Calculated properties

RPBE run on Ga2AlAs3 [No. 119] finished: computed band gap = 0.55 eV
HSE06+D3 run on AgGa2SbTe2 [Cmc21] finished: computed least direct gap = 0.77 eV, density = 6.01 g/cm³, energy above competing phases = 28 meV/atom
GW (G0W0 from PBE) run on zincite (zinc oxide), at 8 GPa finished: computed smallest direct gap = 2.183 eV [observed: ZnO (hexagonal, P63mc) at ambient pressure: band gap 3.3 eV]
GGA-PBEsol run on B2 nickel monoaluminide [No. 221] finished: resistivity at 300 K of a square wire 8 nm wide = 15.2 μΩ cm
GGA-PBE run on AlB3N4 [No. 8] finished: volume = 7.1 Å³/atom
BEEF-vdW run on Li7Mg4Rh11Ga22 [C2/m] finished: magnetic moment = 0.00 μB/atom
r²SCAN run on half-Heusler HfPtGe [F-43m], +2.4% uniaxial strain along [001] finished: computed smallest direct gap = 1.437 eV
GGA-PBE run on ordered Ba0.5Sr0.5O [No. 123], (110) slab, 8.2 Å film finished: mean distance to the nearest neighbour = 2.602 Å, distance between the film's outermost nuclei = 5.609 Å, shortest distance between two atoms = 2.494 Å
r²SCAN run on La3Pt2Sn3 [No. 63] finished: formation energy = -1.09 eV/atom
GGA-PBEsol run on tetragonal cesium superoxide, +3% biaxial strain in the (110) plane finished: density of states within about 0.2 eV of the Fermi level = 2.188 states/eV per atom, mean Fermi velocity = 0.898 10⁵ m/s, Drude plasma energy (mean over directions) = 1.767 eV, resistivity times mean free path, ρλ (mean over directions) = 14.30 10⁻¹⁶ Ω m², energy relative to the unstrained cell = 7.011 meV/atom, mean in-plane stress, positive in tension = 1.363 GPa
isotropic Eliashberg theory in PBEsol run on AcTc4Ga2 [No. 65] finished: superconducting temperature by isotropic Eliashberg theory = 4.9 K
HSE run on CaMgSn2O6 [No. 146] finished: computed band gap = 3.96 eV
r²SCAN run on IrCoCdSi [No. 99], (110) slab, 6.0 Å film finished: magnetic moment = 0.32 μB/atom
r²SCAN run on uranium dinitride [No. 62] finished: formation energy = -1.32 eV/atom
r²SCAN run on Ni3Zn2 [I4/mmm] finished: magnetic moment = 0.00 μB/atom
GW (G0W0 from PBE) run on ZrPtGe [No. 216] finished: computed smallest direct gap = 2.436 eV
r2SCAN+U+rVV10 run on chromium(II) orthosilicate [No. 70] finished: largest atomic moment = 2.98 μB, magnetisation = 0.00 T, lead of parallel spins over the best other order = -154 meV per magnetic atom
GGA-PBEsol run on Li2HgGeO4 [I-42m] finished: largest longitudinal piezoelectric stress coefficient = 0.90 C/m², largest longitudinal piezoelectric strain coefficient = 9.0 pC/N, largest longitudinal piezoelectric voltage coefficient = 78.0 mV m/N, largest piezoelectric shear coefficient = 16.2 pC/N, hydrostatic piezoelectric coefficient = 0.0 pC/N, largest coupling of a longitudinal thickness vibration = 4.9 %
r2SCAN+rVV10 run on HgUO4 [R-3m] finished: density = 10.77 g/cm³, energy above competing phases = 12 meV/atom, cohesive energy = 5.32 eV/atom
r²SCAN run on CoPt3 [Pm-3m] finished: formation energy = -0.13 eV/atom
r²SCAN run on sodium sulfide [No. 64] finished: volume = 21.9 Å³/atom [observed: Na2S (Fm-3m): volume 23.39 Å³/atom (diffraction)]
SevenNet-l3i5+D3(BJ) (machine-learned potential) run on SrMg3O4 [No. 221] finished: bulk modulus = 117 GPa
r²SCAN run on Ti2PtAu [No. 139] finished: density = 12.63 g/cm³, energy above competing phases = 73 meV/atom, cohesive energy = 5.29 eV/atom, states at Fermi level = 0.74 per eV per atom
DD-RSH-CAM with spin-orbit coupling run on Pb2ZnF6 [No. 42] finished: computed band gap = 7.78 eV
SevenNet-0 (machine-learned potential) run on SrLaBi [Imm2] finished: transverse speed of sound in a polycrystal = 1.326 km/s, elastic Debye temperature = 133.1 K
r²SCAN run on AlMoReO8 [Cm] finished: volume = 14.1 Å³/atom
GGA-PBE run on Y2MgSi2 [No. 127] finished: formation energy = -0.74 eV/atom
r2SCAN+rVV10 run on La2Mg3Bi4 [P-3m1] finished: formation energy = -0.73 eV/atom
r²SCAN run on cesium manganese iodide [No. 194] finished: density = 4.59 g/cm³, energy above competing phases = -4 meV/atom, cohesive energy = 2.78 eV/atom
PET-OMAD-S (machine-learned potential) run on TaMo [No. 65] finished: volume = 16.4 Å³/atom
GGA-PBEsol run on TaIrSi [No. 216], compare: structure finished: volume in PBEsol = 17.08 Å³ per atom, formation energy in PBEsol = -0.730 eV per atom [observed: TaIrSi (Pnma): volume 14.64 Å³/atom (diffraction)]
r2SCAN+rVV10 run on PuBr3-type neodymium bromide finished: volume = 29.8 Å³/atom